Simulation summary

| crystal | symmetry | case | expt. | functional | remark | result |
|---|---|---|---|---|---|---|
| Ga<sub>3</sub>Mg<sub>2</sub>Pt<sub>4</sub> | Cmce, No. 64 | - | - | DFT-r2SCAN | - | plasma energy ħω_p 4.13 eV; Fermi-surface rms average of v<sub>F</sub> 5.95 ×10⁵ m/s; ρ·λ 18.5 ×10⁻¹⁶ Ω m²; lowest Drude plasma frequency 3.55 eV; largest intraband plasma frequency 4.84 eV; product of bulk resistivity and mean free path (ρ<sub>0λ</sub>) along the optimal axis 13.7 ×10⁻¹⁶ Ω m² |
| Sn(BF<sub>4</sub>)<sub>2</sub> (tin(II) fluoroborate) | C2, No. 5 | - | - | DFT-r2SCAN | - | ¹¹⁹Sn quadrupole splitting 0.34 mm/s |
| Ca<sub>2</sub>Si<sub>3</sub>Zn<sub>2</sub> | Cmcm, No. 63 | - | - | r²SCAN with the coupling to phonons | - | Sommerfeld coefficient γ (r2SCAN, SOC-corrected where applicable) 4.42 mJ/(mol K²) |
| CoO<sub>5</sub>SbSr | C2/c, No. 15 | - | - | r²SCAN+U | - | avg. Bader charge (Sr) 1.66 e; avg. Bader charge (Co) 1.66 e; avg. Bader charge (Sb) 3.10 e; avg. Bader charge (O) -1.28 e |
| La3Ti2N6 | I4/mmm | - | - | DFT-r2SCAN | - | mean atomic volume 15 Å³/atom |
| greenockite (cadmium monosulfide) | - | - | volume 25.12 Å³/atom (diffraction) | PBEsol+D3(BJ) | - | mean atomic volume 24 Å³/atom |
| Ba<sub>2</sub>Pd<sub>5</sub>Zn<sub>12</sub> | R-3m, No. 166 | - | - | DFT-r2SCAN | - | real part of the relative permittivity at 633 nm -12; imaginary part of the dielectric function at 633 nm 15 |
| Co<sub>2</sub>Fe<sub>8</sub>Ga | C2/m, No. 12 | (50-1) facet | - | DFT-r2SCAN | - | work function 3.9 eV |
| C<sub>6</sub>HF<sub>3</sub>N<sub>4</sub> | P2<sub>1</sub>2<sub>1</sub>2<sub>1</sub>, No. 19 | - | - | r²SCAN+rVV10 | - | m<sub>e</sub>*[100] 4.6 m_0; b-axis electron effective mass 13 m_0 |
| COS (carbonyl sulphide) | R3m, No. 160 | P = 0.5 GPa | COS (R3m): highest zone-centre phonon 2004 cm⁻¹ (film, 65 K, infrared transmission at normal incidence) | PET-OMat-S+D3(BJ) (machine-learned potential) | without LO-TO splitting | highest-frequency Γ mode without LO–TO splitting 2027 1/cm |
| GaPdSm | Pnma, No. 62 | (101) facet, Sm termination above Pd, Sm and Ga | - | DFT-r2SCAN | - | scalar surface stress ½ Tr f (positive if tensile) 1.2 N/m |
| MoSeTe | P-3m1, No. 164 | - | - | optB88-vdW | - | density of states N(E) averaged over approximately E<sub>F</sub> ± 0.2 eV 0.466 states/eV per atom |
| Rh<sub>5</sub>Y | P6/mmm, No. 191 | - | volume 16.38 Å³/atom (diffraction) | DFT-r2SCAN | - | mean atomic volume 17 Å³/atom |
| BrINbS<sub>2</sub> | P-1, No. 2 | - | - | vdW-DF3-opt2 | - | formation energy -1.0 eV/atom |
| ErGePd<sub>2</sub> | Pnma, No. 62 | - | - | DFT-r2SCAN | - | bare Drude plasma energy 2.43 eV; lowest bare plasma energy over all polarisations 2.05 eV; lowest-energy plasmon 13.76 eV; solar absorptivity of the opaque material 46 %; VLT (10 nm film) 23 %; spectral extent of optical hyperbolicity 0.00 eV |
| Ruddlesden-Popper Ba2ZrO4 | I4/mmm | F on O's site, site 4e at 0 0 0.16 | - | r²SCAN with HSE06 band edges | further charges may be stable | (+1/0) donor level above the valence band 4.60 eV; (+1/0) donor level below the conduction band 0.01 eV |
| Ba<sub>2</sub>BiS<sub>8</sub>Sb<sub>3</sub> | Cm, No. 8 | - | - | MS-PBEl | - | hole effective mass (harmonic mean over directions) 0.993 m_0 |
| Au<sub>2</sub>MnPt | P4/mmm, No. 123 | - | - | DFT-r2SCAN | - | interband contribution to ε<sub>2</sub> at 3 eV 12; interband contribution to ε<sub>2</sub> at 5 eV 6.2 |
| ZrW2O8 | P213 | - | C11 161.8 GPa (0 K, resonant ultrasound), C12 75.5 GPa (0 K, resonant ultrasound) | PBE0 | - | modulus of elasticity in shear (isotropic) 34.4 GPa; E<sub>iso</sub> 92.6 GPa; isotropic transverse contraction ratio 0.347; C<sub>11</sub> 157 GPa; C<sub>12</sub> 72.2 GPa; C<sub>13</sub> 72.2 GPa |
| Ir<sub>2</sub>Lu<sub>5</sub> | C2/c, No. 15 | (001) facet, thickness t = 3.5 Å | - | DFT-HSE06 | - | density of states N(E) averaged over approximately E<sub>F</sub> ± 0.2 eV 0.820 states/eV per atom |
| STe | P1, No. 1 | - | - | r²SCAN+D3(BJ) | - | calculated largest energy gap near the Fermi level 1.047 eV; calculated ε(lowest unoccupied) − ε(highest occupied) 1.047 eV |
| AgCd<sub>2</sub>GaO<sub>4</sub> | Ama2, No. 40 | - | - | BLYP | - | calculated band gap E<sub>g</sub> 0.0 eV |
| monoclinic disilver carbonate | - | free carriers (electrons) | - | HSE06 + spin-orbit coupling | - | S at carrier concentration 1e+18 cm⁻³ and T = 300 K -473 uV/K; S at carrier concentration 1e+19 cm⁻³ and T = 300 K -278 uV/K; S at carrier concentration 1e+20 cm⁻³ and T = 300 K -108 uV/K; S at carrier concentration 1e+21 cm⁻³ and T = 300 K -27 uV/K |
| AlNaPoTe | Ima2, No. 46 | - | - | r²SCAN+D3(BJ)-ATM | - | static dielectric constant κ 17 |
| Nb<sub>2</sub>S<sub>8</sub>WZr | P3m1, No. 156 | - | - | vdW-DF3-opt2 | - | formation energy -1.2 eV/atom |
| C<sub>11</sub>H<sub>10</sub>O<sub>3</sub>N<sub>2</sub>S | Cm, No. 8 | - | - | r²SCAN+rVV10 | - | ΔE(VB1–VB2) 0.28 eV |
| F<sub>6</sub>GaLiMg | P4<sub>2</sub>nm, No. 102 | - | - | DFT-HSE06 | - | calculated minimum direct band gap 8.76 eV; calculated SOC-corrected band gap 8.76 eV |
| CrS<sub>4</sub>V<sub>2</sub> | C2/m, No. 12 | - | - | DFT-r2SCAN | - | ratio of bulk modulus to shear modulus 1.35; compressional wave velocity 6.38 km/s; v<sub>t</sub> 3.89 km/s; average sound velocity 4.30 km/s; Debye temperature T<sub>D</sub> 504 K; minimal lattice thermal conductivity (k<sub>min</sub>) 1.2 W/m·K |
| cubic perovskite strontium metagermanate | - | - | - | DFT-r2SCAN | - | avg. Bader charge (Sr) 1.62 e; avg. Bader charge (Ge) 2.58 e; avg. Bader charge (O) -1.40 e |
| MgS<sub>1−x</sub>Te<sub>x</sub> (x = 0.875)/Hg<sub>x</sub>Cd<sub>1−x</sub>Te (x = 0.4375) heterojunction, (001) orientation, at the in-plane lattice constant of Hg<sub>0.3125</sub>Mg<sub>0.6875</sub>Te | - | - | - | HSE06 + spin-orbit coupling | - | conduction-band edge of Hg<sub>0.4375</sub>Cd<sub>0.5625</sub>Te above that of MgS<sub>0.125</sub>Te<sub>0.875</sub> -1.35 eV; valence-band edge of MgS<sub>0.125</sub>Te<sub>0.875</sub> above that of Hg<sub>0.4375</sub>Cd<sub>0.5625</sub>Te -0.882 eV; calculated band gap E<sub>g</sub> of MgS<sub>0.125</sub>Te<sub>0.875</sub> 2.74 eV; calculated band gap E<sub>g</sub> of Hg<sub>0.4375</sub>Cd<sub>0.5625</sub>Te 0.507 eV |
| wolframite-type ScNbO4 | P2/c | - | optical gap 4.8 eV (from a fit with excitons, not a Tauc plot, at room temperature, by diffuse reflectance, on a powder) | DFT-HSE06 | - | calculated minimum direct band gap 5.16 eV |
| MgTe (magnesium telluride) | F-43m, No. 216 | neutral Mg vacancy defect, under magnesium-rich conditions | - | r²SCAN+rVV10 | - | E<sub>f</sub> 4.6 eV |